Computed values

| crystal | space group | functional | remark | result | experiment |
|---|---|---|---|---|---|
| Mg2GeS4 | I-42m | r2SCAN | - | in-plane (ab) hole effective mass 2.0 mₑ; c-axis hole effective mass 5.7 mₑ | - |
| Mo4Ti3C7 | P3m1 | r2SCAN | - | bulk modulus B 316 GPa | - |
| AuAg2Sr5 | I4/mcm | r2SCAN | - | modulus of rigidity (G) 10.6 GPa; E 28.0 GPa; Poisson's ratio 0.33; volumetric mass density 5.09 g cm⁻³; B 26.7 GPa; universal anisotropy index A^U 0.15 | - |
| Mn2TlRb2F7 | I4/mmm | r²SCAN+U shifted to the HSE06 gap | - | energy at which direct absorption first reaches 1 per micrometre 5.20 eV; calculated absorption onset energy minus bandgap 0.40 eV; energy at which direct absorption first reaches 10 per micrometre 6.53 eV; α_direct at λ = 589 nm 0.00 per μm; maximum theoretical PV efficiency for a 0.5-micrometer-thick absorber (direct absorption only) 0.0 % | - |
| ZnRuBaP | P4/nmm | r2SCAN | - | bare intraband plasma frequency ħω_p 3.79 eV; minimum unscreened plasma energy over polarizations 1.53 eV; lowest plasmon energy 10.23 eV; localised surface plasmon Q factor (−ε1/ε2) for 633 nm light 0.18; solar absorptance at zero transmittance 48 %; daylight transmission at 10 nm thickness 38 % | - |
| TaZrO4 | P2_1/c | r2SCAN | - | elastic constant C11 299 GPa; elastic constant C12 194 GPa; elastic constant C13 183 GPa; elastic constant C22 269 GPa; elastic constant C23 195 GPa; elastic constant C33 364 GPa | - |
| I4/mcm Mo5Ge3 (100)/P2_1 HfZrO4 (001) [ferroelectric hafnia (100)] interface | - | r²SCAN+rVV10 | - | shortest interatomic distance across the interface 2.16 Å; dipole potential step across the interface -0.114 eV | - |
| CuSr2P2O8 | C2/m | HSE06 | not the ground state | calculated energy gap between occupied and unoccupied states 3.670 eV; highest spin magnetic moment among all atomic sites 0.770 Bohr magnetons | - |
| TaON | C2/m | r²SCAN+rVV10 | - | mean atomic volume 13.4 Å³/atom | volume 13.51 Å³/atom (diffraction) |
| Al2MnCa2Si3O13 | P2_1/m | r²SCAN+U | - | enthalpy of formation -3.07 eV per atom | - |
| Fr2Pd3S4 | Fmmm | r²SCAN+rVV10 | - | m*_DOS (electrons) 3.8 mₑ; effective density of states in the conduction band at room temperature 1.9e+20 cm⁻³; E_CB2 − E_CB1 0.17 eV; mh* 3.9 mₑ; mdh* 3.2 mₑ; NV (300 K) 1.4e+20 cm⁻³ | - |
| Ga2Rh2Sr | Fddd | r²SCAN + SOC | The undoped crystal's own electrons and holes change the coefficient by 10 μV/K or more up to 10¹⁹ per cm³ at 300 K, up to 10²⁰ at 600 K and up to 10²¹ at 900 K, and the second set's often at heavier doping and lower temperature too. Those values, of which some even have their sign reversed, hang on the gap, and on giving electrons and holes the same relaxation time. HSE06 gives these bands a gap of 0.05 eV | intrinsic electrical conductivity divided by the relaxation time at room temperature 2.5 ×10¹⁸ per Ω m s; intrinsic electrical conductivity divided by the relaxation time at 600 K 11 ×10¹⁸ per Ω m s; intrinsic electrical conductivity divided by the relaxation time at 900 K 28 ×10¹⁸ per Ω m s | - |